{"formula": "WB2O6", "sg": "Cm, monoclinic", "xc": "HSE06", "calculated direct gap Eg^dir [eV]": 4.90, "calculated band gap including spin-orbit coupling [eV]": 4.42}
{"formula": "CaYV2O6", "sg": "P1", "xc": "r2SCAN+U", "average volume per atom [Å^3/atom]": 11.0}
{"formula": "LiBiO2", "sg": "Ibam, orthorhombic", "xc": "r2SCAN", "average volume per atom [Å^3/atom]": 14.3, "measured": "volume 14.51 Å³/atom (diffraction)"}
{"formula": "MoTiN2", "sg": "P-6m2", "case": "on the lattice of HfTiN2", "xc": "LDA", "electronic density of states near the Fermi level (within about 0.2 eV) [states/eV per atom]": 0.667, "mean magnitude of the group velocity on the Fermi surface [10⁵ m/s]": 3.265}